First-principles data

Re2TlCsO8 (P-3m1, trigonal); r2SCAN + SOC; hole-band spin splitting 0.00 meV; k-linear spin-splitting coefficient of the valence band 0.00 eV Å; spin splitting of the conduction band 0.00 meV; spin-splitting parameter α of the conduction band 0.00 eV Å
MgMnB4 (P6/mmm); r²SCAN; average volume per atom 8.8 Å³/atom
AlHfMg14 (Amm2, orthorhombic); r²SCAN; CIE L* 91; CIE 1976 a* coordinate 1; CIELAB b* (+ yellow, − blue) 0.00; CIE 1976 a,b chroma 1
C11H14BrNO3S (P-1, triclinic); r2SCAN+rVV10; effective electron mass at 28° to the [110] direction 4.3 m0; effective electron mass at 8° to the [1−10] direction 7.0 m0; effective electron mass at 8° to the ab-plane normal 21 m0
Rb3TeS2 (P-62m); r2SCAN + SOC; hole-band spin splitting 0.00 meV; spin splitting of the conduction band 0.00 meV
C13H18BrNO2 (P21); HSE; calculated minimum vertical gap between the valence and conduction bands 5.27 eV; calculated band gap with SOC 5.19 eV
Zr2HfN4 (Cmcm, orthorhombic); HSE06 + SOC; Seebeck coefficient S (undoped, DOS scattering, 600 K) -381 μV/K; Seebeck coefficient S (undoped, DOS scattering, 900 K) -290 μV/K
C5H3N3 (P212121, orthorhombic); r2SCAN+rVV10; E_f 0.18 eV/atom
SrSnSiS4 (P21/m), (001) surface, ending in Sn over S, from the bulk band edges; r²SCAN; surface electron affinity χ 3.02 eV
LaAgSn2Se4 (P2/m); r2SCAN+rVV10; elastic shear modulus 22.9 GPa; elastic modulus (E) 60.7 GPa; negative ratio of transverse to axial strain 0.33; mass density 6.22 g cm⁻³; incompressibility K 57.0 GPa; universal anisotropic index 1.5
Cr5Rh6Pd (Immm); r²SCAN; mean atoms-in-molecules (AIM) charge on Cr 0.85 e; mean atoms-in-molecules (AIM) charge on Rh -0.65 e; mean atoms-in-molecules (AIM) charge on Pd -0.36 e
Li2ScYSe4 (P2/m); GGA-PBEsol; lowest q = 0 optical phonon frequency ν_opt (minus sign if imaginary) 72.80 cm⁻¹
SnVHf (P4/nmm, tetragonal); r²SCAN; Sn 5p PDOS per atom integrated over occupied states 3.2; band center ε_5p − E_F of occupied Sn states -3.07 eV
Pt3Ca4 (R-3m, rhombohedral); r²SCAN; real part of the relative permittivity at 633 nm -0.13; imaginary dielectric function ε_2(633 nm) 18
Ir3VLa2P4 (P-4m2, tetragonal); r²SCAN; bulk elastic modulus 158 GPa
MnFe2Ge (Fm-3m, cubic); r²SCAN; largest site-resolved magnetic moment 2.95 μB; spontaneous magnetization 0.00 T; abs((N_↑ − N_↓)/(N_↑ + N_↓)) at E_F 0.00 %; ferromagnetic stabilization energy relative to the lowest competing magnetic order -110 meV per magnetic atom; vs lab value: MnFe2Ge (hexagonal DO19, P63/mmc): saturation moment per atom = 1.212 μB (5 K, vibrating sample magnetometry)
FeMnGe (P-3m1, trigonal), at 600 K; r²SCAN; third- to second-order force ratio F_3/F_2 in percent at classical thermal displacements 25; percent 4-phonon contribution to τ⁻¹ of heat-carrying phonons 21; coherence contribution to lattice thermal conductivity in percent 22
SnCuTi4N2 (P-6m2, hexagonal); r²SCAN; interband imaginary permittivity ε″ at 3 eV 13; interband imaginary permittivity ε″ at 5 eV 11
BaLa2WO7 (P21/c); HSE; calculated minimum vertical gap between the valence and conduction bands 4.46 eV; calculated band gap with SOC 4.40 eV; calculated E_g^dir (with SOC) 4.41 eV
Mn2Fe5Co (R3m), (11-20) surface, 4.8 Å film; GGA-PBEsol (remark: doubtful); surface energy per unit area 3.11 J m⁻²
Ti4InC2 (R-3m); r²SCAN; interband imaginary permittivity ε″ at 0.5 eV 39; interband imaginary permittivity ε″ at 0.75 eV 37; interband imaginary permittivity ε″ at 1 eV 27; interband imaginary permittivity ε″ at 1.25 eV 18; interband imaginary permittivity ε″ at 1.5 eV 20; interband imaginary permittivity ε″ at 2 eV 17
BaAg2 (P6/mmm); r²SCAN; ω_max 134 cm⁻¹; phonon band centre 79 cm⁻¹; θ_D (from mean phonon frequency) 151 K; largest phonon band gap 0 cm⁻¹; ZPE 14.6 meV/atom; specific heat at constant volume at 298 K 0.209 J g⁻¹ K⁻¹
Cs2TiF4Cl2 (C2/m), at 3 GPa; GGA-PBEsol (remark: without LO-TO splitting); highest optical phonon frequency at Γ 581 cm⁻¹
C12H12N2Te2 (P-1, triclinic), +3% uniaxial strain along [001]; r2SCAN+D3(BJ); length of lattice vector a 6.776 Å; unit-cell edge length b 7.451 Å; c 7.919 Å; mass density 2.287 g cm⁻³; average nearest-neighbor distance 1.218 Å; shortest N–X distance (X in the first shell) 1.333 Å
Cu3Pd2Y (P6/mmm, hexagonal); r²SCAN; mean atoms-in-molecules (AIM) charge on Y 1.81 e; mean atoms-in-molecules (AIM) charge on Pd -0.72 e; mean atoms-in-molecules (AIM) charge on Cu -0.12 e
TiCu4Te4 (I-42m, tetragonal), +1.5% uniaxial strain along [110]; HSE; calculated smallest direct gap 1.847 eV
omega-Ti(10-10) slab, terminated by half a layer of Ti, with Ti beneath; r²SCAN; direction-averaged surface stress (tensile positive) 1.3 N/m
epsilon-Bi2O3; r²SCAN; rate of change of the top mode's frequency with pressure 0.6 cm-1/GPa; Gruneisen parameter of the highest phonon mode 0.02; smallest Gruneisen parameter of phonon modes at 50 cm-1 and above -0.22; bulk modulus 22 GPa; vs lab value: Bi2O3 (alpha, monoclinic, P21/c): bulk modulus = 85.4 GPa (powder, 300 K, high-pressure synchrotron XRD)
TlAu5 (Cmmm, orthorhombic); GGA-PBEsol; bulk elastic modulus 136 GPa
ordered Zr2.5Ti0.5Sn (I4/mmm, tetragonal), +3% shear strain between [001] and [110]; AM05; calculated band gap 0.00 eV
InYI4 (C2/m, monoclinic); r2SCAN+rVV10; average volume per atom 42.4 Å³/atom
ordered Sn0.5Si0.5As (I-42d, tetragonal); DFT-LDA; lowest q = 0 optical phonon frequency ν_opt (minus sign if imaginary) 38.37 cm⁻¹